## SbOF in Pca21
HSE06+D3 results
heat of formation: -1.72 eV per atom

## TiNiSb in F-43m
DFT (LDA) results
heat of formation: -0.58 eV per atom

## Co2(TeO3)Cl2 in P21/m
r²SCAN+rVV10 results
largest atomic magnetic moment: 2.50 μB
net magnetization: 0.00 T
energy by which FM order is favored over the best competing order: -19 meV per magnetic atom

## Heusler Ni2VGa
DFT-PBE results
net magnetization: 0.00 μ_B/atom

## HfTaCN in P3m1
PW91 results
electronic density of states near the Fermi level (within about 0.2 eV): 0.202 states/eV per atom
⟨v_F⟩: 4.829 10⁵ m/s

## LiLa2NiO5 in Ima2
DFT (r2SCAN) results
mean atomic volume: 12.8 Å³/atom

## NbIr in Pmma
DFT-PBEsol results
theoretical density: 15.14 g/cm3
mean NN distance: 2.743 Å
lattice parameter along the a axis: 4.556 Å
cell length b: 2.819 Å
length of lattice vector c: 4.871 Å
average distance from the Nb site to its 12 nearest neighbors: 2.814 Å
measured: NbIr (L1_0, P4/mmm): density = 15.2 g/cm³

## rock-salt LiBr in Fm-3m
DFT-PBE results
mean atomic volume: 20.9 Å³/atom
measured: volume = 20.81 Å³/atom (diffraction)

## Ba2YBSe5 in P-1
r²SCAN+rVV10 results
mean atomic volume: 28.0 Å³/atom

## MoSeTe in P63mc, freestanding sheet, 1 layer
DFT-PBE results
theoretical band gap: 1.35 eV

## rock-salt YP in Fm-3m
DFT (r2SCAN) results
heat of formation: -1.87 eV per atom
measured: formation enthalpy = -73.7 kcal/mol (NaCl type)

## Ti4In2ON in P-3m1
DFT-PBEsol results
resistivity anisotropy ρ_max/ρ_min: 1.76
lowest principal resistivity ρ_min at 300 K (phonon scattering only): 58.10 μΩ-cm
electrical resistivity of a square nanowire 8 nm wide at 300 K: 73.8 μΩ-cm
Drude relaxation time at 300 K: 7.9 fs
Drude plasma frequency ω_p from PBEsol: 3.02 eV
phonon contribution to the electrical resistivity at 77 K (Ziman formula): 7.32 μΩ-cm